DFT results

In experiments on CdSe (P63mc), the volume is 28.05 Å³/atom (diffraction). Calculations on zinc-blende CdSe in F-43m with r2SCAN+rVV10 yield a cell volume per atom of 28.4 Å³/atom. With r2SCAN+rVV10, we obtain for ordered In0.5Al0.5Se in I4/mcm a cell volume per atom of 25.3 Å³/atom. Calculations on Sc4As3 in I-43d with DFT-r2SCAN yield a cell volume per atom of 19.6 Å³/atom. In experiments on F6KRb2Rh (Fm-3m), the volume is 17.48 Å³/atom (diffraction). Calculations on F6KRb2Rh in I4/m with DFT-r2SCAN yield a cell volume per atom of 17.6 Å³/atom. With DFT-PBEsol, we obtain for BeSe7Zn6 in R3m a cell volume per atom of 21.6 Å³/atom. Calculations on Au4Cu in I4/mmm with DFT-r2SCAN yield a cell volume per atom of 16.3 Å³/atom. With DFT (LDA), we obtain for Sc2TiAlN in P4/mmm a cell volume per atom of 15.2 Å³/atom. With DFT-r2SCAN, we obtain for Al2RhRu in Fm-3m a cell volume per atom of 13.2 Å³/atom. With optB88-vdW, we obtain for MgZnO2 in P4/nmm (at 4.5 GPa) a cell volume per atom of 9.6 Å³/atom. Experimentally, AlOCl (Pmmn) has a volume of 16.71 Å³/atom (diffraction). With vdW-DF3-opt2, we obtain for AlOCl in Pmmn a cell volume per atom of 14.8 Å³/atom. With DFT-r2SCAN, we obtain for ordered Hg0.75Zn0.25S0.5Te0.5 in P3m1 (+1.2% biaxial strain parallel to (0001)) a cell volume per atom of 29.5 Å³/atom. When As2Co2La (I4/mmm) is measured, the volume is 17.21 Å³/atom (298 K, diffraction). With DFT-r2SCAN, we obtain for As2Co2La in P4/nmm a cell volume per atom of 16.7 Å³/atom. Calculations on Ni2Ag2Cu3Al3 in Cm with DFT-r2SCAN yield a cell volume per atom of 13.8 Å³/atom. With DFT-r2SCAN, we obtain for MgCN2 (magnesium cyanamide) in R-3m (+1% biaxial strain parallel to (0001)) a cell volume per atom of 11.0 Å³/atom. Calculations on Ba4LaO15Ti5 in C2/m with r2SCAN+U yield a cell volume per atom of 12.7 Å³/atom. With GAM, we obtain for MoRh2Pt in Cmmm a cell volume per atom of 14.8 Å³/atom.